calcite-type FeCO3: theory against experiment

Static dielectric constant. Calculations give 11.9 with BLYP, 13.2 with PBE, 7.87 with HSE06, 8.85 with PBE+U, 7.76 with r2SCAN+rVV10, with HSE06's ε∞, 7.83 with PBE0, 7.54 with r2SCAN+U, with HSE06's ε∞, 11.6 with revPBE, 7.59 with HSEsol, 8.22 with B3LYP, 7.82 with r2SCAN+D4, with HSE06's ε∞, 11.7 with RPBE and 7.89 with r2SCAN, with HSE06's ε∞. Measurements give 6.78 (siderite, average value, mineral powder) and 7 (siderite, mineral, radio to microwave frequency).

Lattice constant c. Calculations give 14.13 Å with MS2, 15.23 Å with revTPSS, 14.42 Å with LDA, 15.47 Å with PBE, 15.06 Å with vdW-DF3-opt2, 15.46 Å with HSE06, 15 Å with r2SCAN, 15.45 Å with PBE0, 15.14 Å with r2SCAN+rVV10, 15.3 Å with rVV10, 15.05 Å with vdW-DF-cx, 15.45 Å with LAK, 15.12 Å with optB86b-vdW and 14.89 Å with PBEsol. In the lab it is 15.375 Å (siderite).

Bulk modulus. Calculations give 115 GPa with PBEsol, under hydrostatic pressure, 116 GPa with LAK, under hydrostatic pressure, 97.9 GPa with PBE+U, under hydrostatic pressure, 91.9 GPa with BEEF-vdW, under hydrostatic pressure, 124 GPa with r2SCAN+U, 124 GPa with r2SCAN, 119 GPa with PBE0, 125 GPa with r2SCAN0, Reuss's bound, as under hydrostatic pressure, 122 GPa with PBEsol, 113 GPa with HSE06, Reuss's bound, as under hydrostatic pressure, 92.6 GPa with BEEF-vdW, Reuss's bound, as under hydrostatic pressure, 138 GPa with LDA, 131 GPa with LDA, under hydrostatic pressure and 114 GPa with PBE0, Reuss's bound, as under hydrostatic pressure. Measurements give 123.7 GPa (siderite, adiabatic) and 117 GPa.

Density. Calculations give 3.87 g/cm³ with PBE, 4.096 g/cm³ with PBEsol and 3.98 g/cm³ with r2SCAN. In the lab it is 3830 kg/m³, or 3.83 g/cm³ (siderite), 3.96 g/cm³ (siderite, specific gravity), 3.89 g/cm³ (siderite) and 3.9 g/cm³ (siderite, given as specific gravity).

Shear modulus. Calculations give 46.2 GPa with LAK, 45.9 GPa with revTPSS, 47.4 GPa with r2SCANh, 45.7 GPa with r2SCAN, 48.6 GPa with r2SCAN0, 114 GPa with MS2, 48.8 GPa with PBEsol, 45.9 GPa with r2SCAN+U, 55.7 GPa with LDA, 43.8 GPa with PBE0, 47.7 GPa with r2SCAN+D4, 48.5 GPa with r2SCAN+rVV10, 43.3 GPa with HSE06 and 41.6 GPa with PBE. Experiment gives 51 GPa (siderite).

C13. Calculations give 93.6 GPa with LDA, 85.9 GPa with HSEsol, 75.7 GPa with PBE0, 79.9 GPa with revTPSS, 81.5 GPa with r2SCAN, 96.4 GPa with MS2, 85.2 GPa with r2SCAN+D4, 69.4 GPa with B3LYP, 74.7 GPa with HSE06, 67.9 GPa with PBE, 80.1 GPa with AM05, 84.2 GPa with r2SCANh, 85.3 GPa with r2SCAN0 and 82.1 GPa with PBEsol. Experiment gives 75 GPa (by Brillouin spectroscopy).